Computed values

We ran HSE06 on Co_Ni in NiSi3Sr2 [No. 25] (substitution level 1/4) and found that its density of states within about 0.4 eV of the Fermi level is 0.312 states/eV per atom.

We ran r2SCAN on FeMn2N2 [No. 139] and found that its field gradient Vzz (Mn) is 2.95 ×10²¹ V/m², its field gradient's asymmetry (Mn) is 0.00, its quadrupole coupling size (Mn) is 23.5 MHz, its highest NQR line (Mn) is 7.06 MHz, its field gradient Vzz (Fe) is -5.73 ×10²¹ V/m² and its field gradient's asymmetry (Fe) is 0.00.

When B2Mn2Si [No. 65] is calculated with r2SCAN, the elastic constant (C11) is 387 GPa, the elastic constant (C12) is 125 GPa, the elastic constant (C13) is 94.0 GPa, the elastic constant (C22) is 484 GPa, the elastic constant (C23) is 94.2 GPa and the elastic constant (C33) is 204 GPa.

When digallium pentatelluride [No. 87] (+1.5% uniaxial deformation along [100]) is calculated with LDA, the lowest optical phonon at the zone centre (negative if imaginary) is 62.25 cm⁻¹.

We ran PBEsol on Cu5Ge [R32] and found that its density of states within about 0.2 eV of the Fermi level is 0.279 states/eV per atom.

We ran PBEsol with spin–orbit coupling on IrPt2Sn3Y3 [No. 189] and found that its plasma energy is 3.3 eV, its root mean square Fermi speed is 0.43 ×10⁶ m/s, its coupling weighted logarithmic mean phonon energy is 12 meV, its coupling weighted root mean square phonon energy is 15 meV, its lambda times mean square phonon energy is 59 meV² and its phonon energy below which half of lambda lies is 14 meV.

We ran r2SCAN+rVV10 on Mn3Ni5 [No. 65] and found that its formation energy is -0.22 eV per atom.

We ran HSE06 on Au2La2SiSn [No. 156] and found that its calculated band gap is 0.00 eV.

We ran PBEsol on Ba2RuH6 [Fm-3m] and found that its lowest optical phonon at the zone centre (negative if imaginary) is 99.11 cm⁻¹, its mean electronic relative permittivity is 4.644, its long-wavelength refractive index (mean over directions) is 2.155 and its birefringence (extraordinary less ordinary index) is 0.000.

When Ca2Cr3O8 [No. 2] is calculated with r2SCAN+U shifted to the HSE06 gap, the refractive index at 589 nm (at 19° from c) is 2.17, the refractive index at 589 nm (at 29° from a) is 2.55 and the refractive index at 589 nm (at 37° from b) is 3.17.

When MgSb2Sr2 [No. 36] is calculated with HSE06, the volume is 34.2 Å³ per atom.

We ran r2SCAN on AgAl2AuCa [No. 44] and found that its mean Bader basin volume (Ca) is 14.3 Å³, its mean Bader basin volume (Ag) is 25.0 Å³, its mean Bader basin volume (Au) is 32.8 Å³ and its mean Bader basin volume (Al) is 15.2 Å³.

When Rh on Sn's site in α-PbO2-type SnO2 [Pbcn] is calculated with the study of a defect (r2SCAN, against HSE06's band edges), the defect's formation energy in mid-gap, under the growth that favours it is 0.79 eV.

When Ti-terminated PbTiO3(100) with an Ag(111) overlayer is calculated with r2SCAN+rVV10, the spacing is 2.45 Å.

We ran r2SCAN on FeNi4Pt [No. 65] and found that its mean Bader charge (Fe) is 0.74 e, its mean Bader charge (Ni) is 0.03 e and its mean Bader charge (Pt) is -0.88 e.

When Fr3AuCl2 [Immm] is calculated with r2SCAN+rVV10 shifted to the HSE06 gap, the refractive index at 589 nm (along a) is 1.90, the refractive index at 589 nm (along b) is 1.95 and the refractive index at 589 nm (along c) is 1.90.

When AsPdSe [No. 29] is calculated with r2SCAN, the volume is 19.3 Å³ per atom. Experimentally, AsPdSe (P213) has a volume of 18.87 Å³/atom (diffraction).

We ran r2SCAN+D3(BJ) on C2F6Hg2O6S2 [No. 2] and found that its volume is 14.5 Å³ per atom. Measurements on C2F6Hg2O6S2 (P-1) find a volume of 15.53 Å³/atom (diffraction).

When GaPd6Te [P4/mmm] is calculated with HSE06, the volume is 15.6 Å³ per atom.

We ran r2SCAN+rVV10 on a (110)-oriented GeS4Si surface [No. 82] (another termination) and found that its surface energy is 0.71 J/m².

We ran r2SCAN+rVV10 on K3Pu2S6Y [No. 12] and found that its field gradient Vzz (Y) is 2.03 ×10²¹ V/m² and its field gradient's asymmetry (Y) is 0.04.

We ran r2SCAN on silicon monoselenide [No. 14] and found that its shear modulus is 15 GPa and its Young's modulus is 35 GPa.

When AlCo2Cu [No. 123] is calculated with r2SCAN (remark: doubtful), the bulk modulus is 170 GPa.

We ran PBEsol+DMFT at 600 K with a fixed double counting on MnOTi3 [No. 221] and found that its magnetic ions' share of the states at the poorer edge of the gap by DMFT, taken as 0 if there is no gap or a wide band sets it is 0.00 %.

We ran r2SCAN on the (110) surface of In8IrO8 [Fm-3m] (ending in 2 In over 2 O) and found that its tensile surface stress averaged over directions is 0.3 N/m.

We ran r2SCAN on Ir4Si5 [No. 11] and found that its electrons per atom (filled shells, Ir 5d) is 8.1, its band centre from the Fermi level (filled shells, Ir 5d) is -3.78 eV, its electrons per atom (filled shells, Si 3p) is 2.7 and its band centre from the Fermi level (filled shells, Si 3p) is -4.98 eV.

When AsOY2 [No. 59] is calculated with r2SCAN, the elastic constant (C11) is 188 GPa, the elastic constant (C12) is 66.0 GPa, the elastic constant (C13) is 37.3 GPa, the elastic constant (C22) is 174 GPa, the elastic constant (C23) is 67.3 GPa and the elastic constant (C33) is 134 GPa.

We ran SevenNet-l3i5 (machine-learned potential) on CrNiPdPt [No. 10] (biaxially strained by +1.6% in the (010) plane) and found that its energy relative to the unstrained cell is 6.673 meV/atom and its mean in-plane stress, positive in tension is 4.939 GPa.

We ran PBEsol on Mo2PSi [No. 31] and found that its density of states within about 0.2 eV of the Fermi level is 0.577 states/eV per atom, its shear modulus (Hill average) is 125.2 GPa, its Young's modulus (Hill average) is 316.2 GPa, its Poisson's ratio (Hill average) is 0.263, its longitudinal speed of sound in a polycrystal is 7.327 km/s and its transverse speed of sound in a polycrystal is 4.158 km/s.

When Co2Na7O6 [No. 9] is calculated with r2SCAN+U, the electron density of states mass is 28 m_e, the effective density of conduction states at 300 K is 3.6e+21 per cm³, the distance to the next conduction band of its spin is 0.00 eV, the distance to the conduction bottom of the other spin is 0.69 eV, the hole density of states mass is 18 m_e and the effective density of valence states at 300 K is 1.9e+21 per cm³.

When a Ti2Pd3/α-Ga2O3(0001) stack is calculated with r2SCAN with HSE06 band edges (remark: this method failed its lab check), the electron barrier is 0.33 eV and the hole barrier is 4.29 eV.

We ran HSE06 on Mn_Ho in CdCsHoTe3 [No. 63] (remark: 4f levels left out) and found that its transition level above valence band (0/-1) is 0.41 eV and its transition level below conduction band (0/-1) is 1.78 eV.